Calculated properties

Na₂Pb₂O₃ in I2₁3, No. 199 by DFT (r2SCAN) -> net moment 0.00 μB/atom
Sn₂AsSe in P4/mmm, No. 123 by linear response in PBEsol -> electron-phonon coupling λ 1.05
CaF2 in Fm-3m by DFT-PBE -> volume 13.9 Å³/atom; vs lab value: volume = 13.59 Å³/atom (diffraction)
Li₂DyErSe₄ in R3̄m, No. 166 by r2SCAN+rVV10 (remark: 4f moments left out) -> net moment 0.00 μB/atom
AlBNP in P3m1, No. 156, -1% strain applied along the [112̄0] axis by rSCAN -> mean electron mass 0.42 m_e
MoMnB₂ in Amm2, No. 38 by DFT (r2SCAN) -> net moment 0.00 μB/atom
MgZnO2 in R3m, -0.75% biaxial strain in the (0001) plane by DFT-PBEsol -> elastic constant C33 233.3 GPa, elastic constant C44 33.52 GPa, energy relative to the unstrained cell 1.415 meV/atom, mean in-plane stress, positive in tension -1.927 GPa, Poisson's ratio (Hill average) 0.365, longitudinal speed of sound in a polycrystal 6.688 km/s
ScTa₄B₄C in Immm, No. 71 by DFT-PBE -> energy of formation -0.76 eV/atom
YAlO₃ (112̄0) surface in R3̄c, No. 167, thickness t = 10.5 Å by DFT-PBE -> surface electron affinity 2.55 eV
MnNbI6 in R3 by r2SCAN+U+rVV10 -> energy of formation -0.65 eV/atom
Cs2NiAuO4 in C2/m by r2SCAN+U -> density 5.20 g/cm³, energy above competing phases 0 meV/atom
Be(OH)F in Pna2₁, No. 33, gap: G0W0, wavelength: 157, thickness: 500 by r2SCAN+rVV10 with independent particles and G0W0's gap -> spread of the onset of absorption between polarisations 0.13 eV, absorption coefficient at 157 nm 0.00 per μm, electronic permittivity by independent particles 2.00, Abbe number 158.6
ordered Ge₁.₅SnSi₀.₅N₄ in R3̄m, No. 166, neutral missing N atom (V_N) (next to 2 Ge, 1 Si and 1 Sn), 28-atom supercell, elemental reference states by DFT-PBE -> defect formation energy 1.50 eV
ordered MoVSe₁.₅Te₂.₅ in Pm, No. 6, freestanding sheet, 2-layer by PBE+D3(BJ) -> cleavage energy 0.72 J/m2
CsFe₂F₆ in Imma, No. 74 by r2SCAN+U -> density 4.11 g/cm³, energy above competing phases -19 meV/atom
Ni₆ZnSn in Fm3̄m, No. 225 by DFT (r2SCAN) -> largest atomic moment 0.37 μB, magnetisation 0.23 T, size of the spin polarisation at Fermi level 62 %